At the r2SCAN+rVV10 level, a KI(100) (Fm-3m)/BaTe3(001) (P-42_1m) junction shows a W_sep of 0.17 J m-2, a closest atomic contact across the interface of 3.51 Å and an interface dipole of -0.35 eV.
At the r2SCAN level, NaNbSeS in P6_3mc, hexagonal shows an average volume per atom of 19.1 Å³/atom.
According to r2SCAN + SOC, electrons in strontium dioxide (SrO2) in C2/c, monoclinic has a thermopower S with 1e+18 carriers/cm³ at 900 K of -714 μV K⁻¹, a thermopower S with 1e+19 carriers/cm³ at 900 K of -516 μV K⁻¹, a thermopower S with 1e+20 carriers/cm³ at 900 K of -319 μV K⁻¹ and a thermopower S with 1e+21 carriers/cm³ at 900 K of -140 μV K⁻¹.
At the r2SCAN+rVV10 level, CrZr3Se8 in R-3m, rhombohedral shows a mean net atomic charge of Cr from Bader analysis of 1.25 e, a mean net atomic charge of Zr from Bader analysis of 2.01 e and a mean net atomic charge of Se from Bader analysis of -0.91 e.
At the r2SCAN level, HfPtZn2 in Cmcm, orthorhombic shows an average volume per atom of 16.3 Å³/atom.
According to r2SCAN+rVV10, the (10-13) facet of ordered WTe0.5S1.5 in P3m1, trigonal (remark: may be polar) has a surface energy per unit area of 1.14 J m-2.
According to r2SCAN, amorphous SiO2/largely crystalline HfO2 with an oxide layer of Ce (dose 3.6×10¹⁴ cations/cm²) (remark: a learned potential made the glass; this method failed its lab check) has a Vth shift of -0.343 V, a thickness increment Δt of 1.537 Å and a relative energy per cation (crystalline oxide = 0) of 0.558 eV.
According to r2SCAN, KB3N2H12 in Cmcm, orthorhombic has a formation energy relative to the convex hull of 67 meV per atom, an atomization energy per atom of 3.56 eV per atom and a ρ of 1.03 g/cm^3.
At the r2SCAN level, Y2Sc3Ru2 in C2/m, monoclinic shows a mean net atomic charge of Y from Bader analysis of 1.36 e, a mean net atomic charge of Sc from Bader analysis of 1.05 e and a mean net atomic charge of Ru from Bader analysis of -2.94 e.
At the HSE06 level, dilithium tartrate (C4H4Li2O6) in Cc, monoclinic shows an optical dielectric constant of 2.37, an optical index n of 1.54, a birefringence of 0.108, an electronic zero-frequency reflectivity R(0) of 0.045 and an αe of 10.7 Å³ per formula unit.
According to r2SCAN+U shifted to the HSE06 gap, Sr2La2MgMnO8 in Pmm2, orthorhombic has a refractive index along the a axis at 589 nm of 2.09, a nb(589 nm) of 2.09 and an index of refraction along c at a wavelength of 589 nm of 2.16.
At the r2SCAN+U+rVV10 level, V3TeI4Cl3 in Cm, monoclinic shows a Curie temperature TC of 80 K, a magnetic transition temperature from mean-field theory (MFT) of 324 K, a Weiss temperature of 316 K, an energy span of the magnon dispersion of 170 meV, a Dsw of 73 meV Å² and an A_exch of 0.54 pJ/m.
At the r2SCAN+rVV10 level, ZrSe2S in P2_1/m, monoclinic shows a formation energy relative to the convex hull of 45 meV per atom, an atomization energy per atom of 4.90 eV per atom and a ρ of 4.97 g/cm^3.
At the PBE+D3 level, zircon-type gadolinium orthovanadate shows an a-axis lattice constant of 7.217 Å and a cell length c of 6.348 Å. As measured, it has a = 7.19, c = 6.33 Å (diffraction).
At the r2SCAN level, AcCuSbH in P3m1, trigonal shows a me* in the ab plane of 0.16 m0 and an effective mass of electrons along the crystallographic c axis of 0.60 m0.
At the r2SCAN level, WMoBe4 in P-3m1 shows a density of electronic states at εF of 0.30 per eV per atom.
At the r2SCAN level, MnCoB2 in Pmn2_1, orthorhombic shows a Fermi-level DOS projected onto Mn 3d orbitals (per eV per Mn atom) of 0.37, a Fermi-level DOS projected onto Co 3d orbitals (per eV per Co atom) of 0.58 and a Fermi-level DOS projected onto B 2p orbitals (per eV per B atom) of 0.064.
At the r2SCAN level, ordered Na2AgAs0.5P0.5 in Amm2, orthorhombic shows a mean net atomic charge of Na from Bader analysis of 0.82 e, a mean net atomic charge of Ag from Bader analysis of -0.29 e, a mean net atomic charge of As from Bader analysis of -1.34 e and a mean net atomic charge of P from Bader analysis of -1.35 e.
At the GW (G₀W₀@r2SCAN) level, disilicon dinitride oxide (Si2ON2) in Cmc2_1, orthorhombic shows a calculated minimum direct band gap of 7.63 eV, a quasi-particle pole strength at the valence band top of 0.81 and a QP renormalization factor Z_CBM of 0.86.
At the PET-OMAD-S (machine-learned potential) level, Au2PdSn4 in R-3m, rhombohedral shows an average volume per atom of 22.5 Å³/atom.
According to r2SCAN, Pd7SnBi2P2 in I4/mmm, tetragonal has a L* value of 86, an a* of 0.00, a CIELAB b* of 4 and a C* of 4.
At the r2SCAN+rVV10 level, YbBiBr6 in R3, rhombohedral shows a formation energy relative to the convex hull of 1 meV per atom, an atomization energy per atom of 3.05 eV per atom, a ρ of 5.29 g/cm^3 and a formation energy with SOC of -1.303 eV per atom.
At the r2SCAN+U level, Ti6VO12 in P-1, triclinic shows a formation energy from the elements of -3.13 eV per atom.
At the r2SCAN+rVV10 with HSE06 band edges level, a film of CdZnTe2(112) (P-4m2) [zincblende (110)] on BaCu2S2(001) (Pnma) shows a valence band offset of the film with respect to the substrate of -0.0712 eV and a conduction band offset of the film with respect to the substrate of -0.574 eV.
According to HSE06 + SOC, electrons in ilmenite-type zinc tin trioxide has a thermopower S with 1e+18 carriers/cm³ at 900 K of -454 μV K⁻¹, a thermopower S with 1e+19 carriers/cm³ at 900 K of -260 μV K⁻¹ and a thermopower S with 1e+20 carriers/cm³ at 900 K of -99 μV K⁻¹.
At the LDA level, Ag3Te6BrCl2 in P1, triclinic shows a D(E) averaged from about 0.4 eV below to about 0.4 eV above EF of 0.260 states/eV per atom.
According to r2SCAN+rVV10 and r2SCAN, MgBeTe2 in P-4m2 has a valence-band Fröhlich constant of 0.664, a binding energy of the hole polaron of 29 meV, a hole-polaron mass m_pol of 0.62 m0 and an average LO phonon energy of 44 meV.
At the r2SCAN level, RbUSbO6 in Imma, orthorhombic shows an effective electron mass in the b direction of 10 m0.
At the HSE06 level, (NH4)2TiP4O13 in P-1, triclinic shows a calculated minimum direct band gap of 4.78 eV and a calculated E_gap with SO coupling of 4.78 eV.
At the r2SCAN level, Sr2YAsO6 in R-3 shows a formation energy relative to the convex hull of 60 meV per atom, an atomization energy per atom of 5.61 eV per atom and a ρ of 5.59 g/cm^3.
At the r2SCAN level, LaTc2C2 in Fddd, orthorhombic shows a L* value of 75, an a* of 5, a CIELAB b* of 4 and a C* of 7.
At the r2SCAN level, tetraindium tritelluride (In4Te3) in R-3m, rhombohedral shows an average volume per atom of 30.7 Å³/atom. When In4Te3 (Pnnm) is measured, the volume is 31.62 Å³/atom (diffraction).